Simulation summary

LaMg2Ni2 in I4/mmm by r²SCAN → energy above the convex hull 46 meV atom⁻¹, cohesive energy (E_coh) 3.50 eV/atom, N(E_F) 0.59 per eV per atom, unenhanced Sommerfeld coefficient γ 6.90 mJ/(mol K²), crystal density 5.20 g cm⁻³
trigonal BaBi₂O₆ in P3̄1m by r²SCAN → lowest Γ-point phonon frequency excluding acoustic modes (imaginary reported as negative) 86.77 1/cm, mean coefficient of linear thermal expansion at room temperature 5.199 ×10⁻⁶ K⁻¹, Grüneisen γ(300 K) 0.568, heat capacity C_p at room temperature 182.16 J/(mol K), entropy at 298.15 K 227.07 J/(mol K)
orthorhombic Ca₃Pt₅Zn₆ in Pmmn by r²SCAN → energy above the convex hull 27 meV atom⁻¹, cohesive energy (E_coh) 3.86 eV/atom, N(E_F) 0.37 per eV per atom, unenhanced Sommerfeld coefficient γ 12.2 mJ/(mol K²), crystal density 9.85 g cm⁻³, formation energy with SOC -0.729 eV/atom
RuIrZn in I4mm by r²SCAN → energy above the convex hull 88 meV atom⁻¹, cohesive energy (E_coh) 5.05 eV/atom, N(E_F) 0.68 per eV per atom, unenhanced Sommerfeld coefficient γ 4.77 mJ/(mol K²), crystal density 14.29 g cm⁻³, formation energy with SOC -0.090 eV/atom
cubic AgCaGaMg in F4̄3m by r²SCAN → energy above the convex hull 86 meV atom⁻¹, cohesive energy (E_coh) 2.67 eV/atom, N(E_F) 0.47 per eV per atom, unenhanced Sommerfeld coefficient γ 4.44 mJ/(mol K²), crystal density 4.75 g cm⁻³
tetragonal Ag₃Ni₂Rh in P4/mmm, same cell size and shape as RhNi₂Zn₃ by PBEsol+DMFT → Sommerfeld coefficient γ 38.850 mJ/(mol K²)
orthorhombic Rh₂V in Immm, double counting: fixed, bands: pbesol, kelvin: 600 by PBEsol+DMFT at 600 K with a fixed double counting → smaller of the magnetic-ion shares of the valence and conduction band edge states in DMFT, taken as 0 when no gap exists or a wide band sets it 0.00 %, electronic heat capacity coefficient by DMFT 10.2 mJ/(mol K²)
monoclinic CN₂Nb₄Ta₂ in C2 by PBEsol+DMFT → Sommerfeld coefficient γ 7.200 mJ/(mol K²)
HfFeSi in Pnma by r²SCAN → energy above the convex hull 0.0 meV atom⁻¹, cohesive energy (E_coh) 5.92 eV/atom, N(E_F) 0.21 per eV per atom, unenhanced Sommerfeld coefficient γ 1.44 mJ/(mol K²), crystal density 9.75 g cm⁻³, formation energy with SOC -0.687 eV/atom
hexagonal titanium(IV) selenide (TiSe2) in P6₃/mmc by PBEsol+DMFT → Sommerfeld coefficient γ 1.485 mJ/(mol K²)
Ba4PtZn3 in Pmm2 by r2SCAN, harmonic, at constant volume → molar heat capacity at constant volume at 298 K (harmonic, r²SCAN) 196.8 J/(mol K)
TiIrGe in P-6m2, (11-20) surface, 4.2 Å film by PBEsol+DMFT → Sommerfeld coefficient γ 8.823 mJ/(mol K²)
tetragonal AgAuY in P4/nmm by r²SCAN → energy above the convex hull 6 meV atom⁻¹, cohesive energy (E_coh) 4.12 eV/atom, N(E_F) 0.33 per eV per atom, unenhanced Sommerfeld coefficient γ 2.34 mJ/(mol K²), crystal density 10.3 g cm⁻³, formation energy with SOC -0.653 eV/atom
half-Heusler CoSnV in F4̄3m by PET-OMAD-S (machine-learned potential) → lowest Γ-point phonon frequency excluding acoustic modes (imaginary reported as negative) 232.0 1/cm, mean coefficient of linear thermal expansion at room temperature 8.908 ×10⁻⁶ K⁻¹, Grüneisen γ(300 K) 1.797, heat capacity C_p at room temperature 69.36 J/(mol K), entropy at 298.15 K 85.47 J/(mol K)
tetragonal AuNbZr in P4/nmm by r²SCAN → energy above the convex hull 26 meV atom⁻¹, cohesive energy (E_coh) 5.55 eV/atom, N(E_F) 0.80 per eV per atom, unenhanced Sommerfeld coefficient γ 5.67 mJ/(mol K²), crystal density 10.97 g cm⁻³, formation energy with SOC -0.388 eV/atom
monoclinic CuFeO₁₂V₄ in C2 by r2SCAN+U → Cv (T = 50 K) 63 J/(mol K), Cv (T = 100 K) 155 J/(mol K), Cv (T = 200 K) 270 J/(mol K), Cv (T = 298 K) 331 J/(mol K), Cv (T = 600 K) 407 J/(mol K), Cv (T = 1000 K) 432 J/(mol K)
TiCoCu in I4mm by PBEsol+DMFT → Sommerfeld coefficient γ 10.626 mJ/(mol K²)
monoclinic diindium trisulfide (In2S3) in C2/m by PET-OMAD-S (machine-learned potential) → lowest Γ-point phonon frequency excluding acoustic modes (imaginary reported as negative) 45.65 1/cm, mean coefficient of linear thermal expansion at room temperature 16.50 ×10⁻⁶ K⁻¹, Grüneisen γ(300 K) 1.248, heat capacity C_p at room temperature 118.25 J/(mol K), entropy at 298.15 K 168.30 J/(mol K); vs lab value: In2S3 (I41/amd): heat capacity 118 J/(mol K) (298.15 K, evaluated compilation); In2S3 (tetragonal beta, ordered-vacancy defect spinel, I41/amd): linear thermal expansion coefficient 6.7 10⁻⁶/K (along c, 309 to 704 K, temperature-dependent synchrotron powder XRD); In2S3 (tetragonal, I41/amd): standard entropy 159.6 J/(mol K) (powder, 298.15 K, integration of measured heat capacity)
hexagonal BRh₃SiY in P6̄m2 by r²SCAN → energy above the convex hull 81 meV atom⁻¹, cohesive energy (E_coh) 6.09 eV/atom, N(E_F) 0.29 per eV per atom, unenhanced Sommerfeld coefficient γ 4.14 mJ/(mol K²), crystal density 8.28 g cm⁻³
tetragonal In₄SrY₃ in P4/mmm by r²SCAN → energy above the convex hull 48 meV atom⁻¹, cohesive energy (E_coh) 3.53 eV/atom, N(E_F) 0.51 per eV per atom, unenhanced Sommerfeld coefficient γ 9.52 mJ/(mol K²), crystal density 6.06 g cm⁻³
Ti3Co2Ni in P4/mmm by r²SCAN → energy above the convex hull 31 meV atom⁻¹, cohesive energy (E_coh) 5.07 eV/atom, N(E_F) 0.93 per eV per atom, unenhanced Sommerfeld coefficient γ 13.20 mJ/(mol K²), crystal density 6.64 g cm⁻³
tetragonal HfPt₅Sb in P4/mmm by r²SCAN → energy above the convex hull 11 meV atom⁻¹, cohesive energy (E_coh) 6.12 eV/atom, N(E_F) 0.43 per eV per atom, unenhanced Sommerfeld coefficient γ 7.07 mJ/(mol K²), crystal density 17.19 g cm⁻³, formation energy with SOC -0.748 eV/atom
hexagonal Co₃Nb₄ in P6/mmm by PBEsol+DMFT → Sommerfeld coefficient γ 18.942 mJ/(mol K²)
LaRuC2 in P41 by PBEsol+DMFT → Sommerfeld coefficient γ 3.796 mJ/(mol K²)